DFT results

Calculations on thallium arsenic selenide (R3m, no. 160) with vdW-DF2 yield a polycrystalline Poisson's ratio ν of 0.388, an elastic stiffness c11 of 19.1 GPa, an elastic stiffness c12 of 11.9 GPa and an elastic stiffness c13 of 12.7 GPa. Experimentally, it has a C11 of 33.9 GPa (acoustic velocity).